Calculations on La2Pt3Cd3 (Amm2) with r2SCAN yield a volume of 22.9 Å³/atom.
Calculations on CaCu3Ga2Ru2O12 (C2/m) with r²SCAN+U yield an energy above hull of 11 meV/atom and a density of 6.31 g/cm³.
With r²SCAN+SOC, we obtain for Ti3RuCN (Imm2) a density of states within about 0.2 eV of the Fermi level of 0.669 states/eV per atom.
Calculations on CsLiPaS3 (Cmcm) with r²SCAN+rVV10 yield an energy above hull of 0.0 meV/atom, a cohesive energy of 4.89 eV/atom, a density of 4.73 g/cm³ and a formation energy with spin-orbit coupling of -1.802 eV/atom.
With HSE06, we obtain for amorphous As33Ge13Te54 (remark: a learned potential made the glass) a computed gap without tail states of 1.365 eV.
Calculations on CeOI (P4/nmm) with r²SCAN+rVV10 yield an electron mass (in the ab plane) of 1.7 m_e.
With HSE06, we obtain for CsPtS2 (Cmcm) a computed band gap of 0.79 eV.
Calculations on ZnCdMnNbO6 (P1) (spin-paired calculation) with PBEsol yield an energy relative to the ferromagnetic start of 987.5 meV per Mn atom.
With r2SCAN, we obtain for SrAgAs (P63/mmc) (300 K) a lattice thermal conductivity of 2.5 W/(m K), an isotopically pure lattice thermal conductivity of 2.5 W/(m K), a lattice thermal conductivity in 100 nm grains of 1.9 W/(m K), a lattice thermal diffusivity of 1.5 mm²/s, an isochoric heat capacity of 1.62 MJ/(m³ K) and a heat capacity weighted anharmonic linewidth percent of frequency of 2.1.
Calculations on Ni5Cu2Al (Pbam) with r2SCAN yield a mean Bader basin volume (Ni) of 11.9 Å³, a mean Bader basin volume (Cu) of 11.4 Å³ and a mean Bader basin volume (Al) of 5.2 Å³.
Calculations on F on Se's site in tetradymite-type Sb2Te2Se (R-3m) (in the growth that favours it most) with r²SCAN+rVV10 with HSE06 band edges (remark: further charges may be stable) yield a formation energy with Fermi level at valence band top (charge +1) of 0.78 eV, a formation energy with Fermi level at valence band top (charge 0) of 1.13 eV and a formation energy with Fermi level at valence band top (charge -1) of 1.48 eV.
Calculations on Ti (Ibam) (spin-paired calculation) with r2SCAN yield a volume of 17.3 Å³/atom. As measured, Ti (P63/mmc) has a volume of 17.66 Å³/atom (diffraction).
Calculations on holes in BaV2O6 (C2/m) with r²SCAN+SOC (remark: The holes are so heavy that they may hop rather than move in bands, which the calculation assumes) yield a highest power factor over relaxation time (300 K) of 14 ×10¹⁰ W/(m K² s), a highest power factor over relaxation time (600 K) of 16 ×10¹⁰ W/(m K² s) and a highest power factor over relaxation time (900 K) of 15 ×10¹⁰ W/(m K² s).
With r²SCAN+rVV10, we obtain for ThP2S6 (P42/m) a density of 3.43 g/cm³, an energy above competing phases of -29 meV/atom and a cohesive energy of 4.51 eV/atom.
Calculations on ZnMnF6 (P-31c) with r²SCAN+U yield a computed least direct gap slope with log volume of -2.05 eV, a log moment slope with log volume of 0.05 and a hydrostatic bulk modulus of 47.6 GPa.
With r2SCAN, we obtain for the ZrNiP2 (001) surface (P4/nmm) (a half-occupied layer of P termination above Zr) a surface energy of 1.33 J/m2.
With r2SCAN, we obtain for Hf3ZnN (Pm-3m) (remark: the crystal is unstable) an energy given off on taking up solid Mg of 0.01 eV per Mg atom.
With r2SCAN, we obtain for Ca5Ge3H (I4/mcm) a rms displacement at 298 K (Ca, c) of 0.127 Å, a rms displacement at 298 K (Ca, perpendicular to c) of 0.105 Å, a rms displacement at 298 K (Ge, c) of 0.108 Å, a rms displacement at 298 K (Ge, perpendicular to c) of 0.093 Å, a rms displacement at 298 K (H, c) of 0.154 Å and a rms displacement at 298 K (H, perpendicular to c) of 0.163 Å.
With r²SCAN with HSE06 band edges, we obtain for Ba substituting for Rb (Ba_Rb) in RbNa2BO3 (Pmmn) (in the growth regime where the defect forms most readily) (remark: further charges may be stable) a formation energy with Fermi level at valence band top (charge +1) of -2.36 eV.
Calculations on ThNi2H2 (P6/mmm) with r2SCAN yield a superconducting temperature at other mu star (0.10) of 2.2 K and a superconducting temperature at other mu star (0.16) of 0.76 K.
With r²SCAN+rVV10, we obtain for FePt(101) (P4/mmm)/LaAlO3(0001) (R-3c), coincidence cell 2 (remark: this method failed a lab check: work of separation) a work of separation of 1.37 J/m².
Calculations on TiO (P1) with r²SCAN+U yield a bulk over shear modulus of 1.33, a longitudinal sound speed of 7.93 km/s, a transverse sound speed of 4.85 km/s, a mean sound speed of 5.36 km/s, a Debye temperature of 725 K and a minimum lattice thermal conductivity of 2.0 W/(m K). Experiment gives TiO (cubic, Fm-3m) a Debye temperature of 612 K.
With Boltzmann equation in r²SCAN, we obtain for Hf2AlN MAX phase (P63/mmc) a share of the lattice thermal conductivity that is tunnelling between modes at 300 K by the Boltzmann equation in r2SCAN of 0.25 % and a mean width of the phonons, as a share of their frequency, at 300 K by the Boltzmann equation in r2SCAN of 0.63 %.
With DD-RSH-CAM, we obtain for Sb substituting for Sn (Sb_Sn) in In4Sn3O12 (P1) (position 1a, x/a = 0.4, y/b = 0.69, z/c = 0.86) (remark: further charges may be stable) a transition level above valence band (+1/0) of 3.76 eV and a transition level below conduction band (+1/0) of 0.00 eV.
Calculations on YZnAsO (P4/nmm) (on the lattice of YZnPO) with r2SCAN yield a computed smallest direct gap of 1.612 eV. Experiment gives unstrained YZnAsO (P4/nmm) a band gap of 1.9 eV (optical).
Calculations on CmAt2 (R3m) with r²SCAN+rVV10 shifted to the HSE06 gap yield a refractive index at 589 nm (across c) of 3.17 and a refractive index at 589 nm (along c) of 2.58.
With r2SCAN, we obtain for Sc3B5C (P-62m) a volume of 9.7 Å³/atom.
Calculations on WTeBr9 (P21/m) with r²SCAN+U+rVV10 yield a sizes of spin moments (with spin-orbit coupling, W) of 0.72 μB.
With r2SCAN, we obtain for CaBe(PO4)F (P21/c) a bulk modulus of 96 GPa.
Calculations on Cs3CrF6 (C2/m) with HSE06 yield a computed least direct gap of 6.00 eV.
With r2SCAN, we obtain for V3CoRh6 (P21/m) a formation energy of -0.35 eV/atom.
With r²SCAN+U, we obtain for monoclinic BiCrO3 a hole mass (at 33° from the normal to the ab plane) of 2.1 m_e, a hole mass (along b) of 2.7 m_e and a hole mass (at 33° from a) of 8.0 m_e.